DFT results

* TiRhCoAl (space group P4mm): MACE-MPA-0 (machine-learned potential) formation enthalpy -0.76 eV per atom
* GdRh3Si2 (space group Imma): PBE calculated band gap 0.00 eV
* Gd3Pt5Se (space group I4/mmm): r²SCAN volume 20.1 Å³/atom
* Cs2TiGe3O9 (space group R32): an optimally tuned hybrid (PBE-based, with a spin-orbit correction) calculated smallest vertical gap minus fundamental gap at the optimally tuned hybrid level 0.00 eV
* LiSbS2 (space group Fdd2): r²SCAN+rVV10 theoretical density 3.90 g/cm3, atomisation energy per atom 3.42 eV per atom
* GdCdAlTiO6 (space group P-1): r²SCAN+U theoretical density 6.83 g/cm3, signed distance to the hull of all other phases (positive above) 7 meV per atom
* PdH (space group Fm-3m): PBE formation enthalpy -0.06 eV per atom
* HfZrN2 (space group R-3m): isotropic Eliashberg theory in PBEsol superconducting transition temperature from isotropic Eliashberg theory 7.1 K
* NdFeO3 (space group Pnma): HSE06 (remark: 4f moments left out) total magnetic moment per atom 0.00 μ_B/atom
* Rb2ScInO4 (space group I-4): r²SCAN formation enthalpy -2.29 eV per atom
* InGaAlN3 (space group P3m1): PBEsol lattice parameter a 3.268 Å, length of lattice vector c 16.07 Å
* CsN3 (space group P4/mmm): r²SCAN+rVV10 formation enthalpy -0.23 eV per atom [observed: CsN3 (I4/mcm): formation enthalpy -2.4 kcal/mol, or -0.026 eV/atom (298 K)]
* NaBiS2 (space group R-3m): PBEsol calculated minimum direct band gap 1.544 eV [observed: NaBiS2 (alloy, Fm-3m): band gap 1.4 eV (nanostructure, optical absorption)]
* Fe2S3 (space group Cmc21): r²SCAN+rVV10 calculated minimum direct band gap 0.72 eV
* diamond (C) containing 10^19.65 B atoms/cm³ after growth at 1700 °C: r²SCAN log₁₀ of the hole density in cm⁻³ 18.76, acceptor ionization energy 0.244 eV, supersaturation expressed as a chemical potential difference -0.573 eV
* MoSi2P4 (space group P63/mmc): HSE06 calculated band gap 1.14 eV
* CdIn (space group P-6m2): PBEsol+SOC density of states within about 0.2 eV of the Fermi energy 0.458 states/eV per atom, ⟨v_F⟩ 12.51 10⁵ m/s
* FeCoRh2 (space group Fm-3m): r²SCAN theoretical density 10.09 g/cm3, signed distance to the hull of all other phases (positive above) 23 meV per atom, atomisation energy per atom 5.17 eV per atom, total DOS at the Fermi energy 0.70 per eV per atom
* GdTe (space group P-6m2): r²SCAN formation enthalpy -1.60 eV per atom
* ZrMoBr2Cl6 (space group P2), u: 5.0, double counting: following, kelvin: 600: PBEsol+DMFT at 600 K with U = 5 eV magnetic-ion contribution to the states at the poorer edge of the DMFT gap (0 if there is no gap or a wide band sets it) 0.0 %
* HfSi (space group Cmcm): phonons alone in PBEsol, at 300 K electron λ_mfp(300 K) 21.1 nm
* ReCl4 (space group P21212): a test of r²SCAN+rVV10's magnetic order (no splitting calculated) average altermagnetic splitting ⟨ΔE⟩ from HSE06 0.000 eV
* B3 BeS, uniaxial strain ε = +3% along [111]: MS2 strain energy 7.916 meV per atom, σ (uniaxial, tension positive) 5.947 GPa
* CsGa19Ge17Te18 (space group R3m): r²SCAN+rVV10 shear elastic modulus 10 GPa, elastic modulus 24 GPa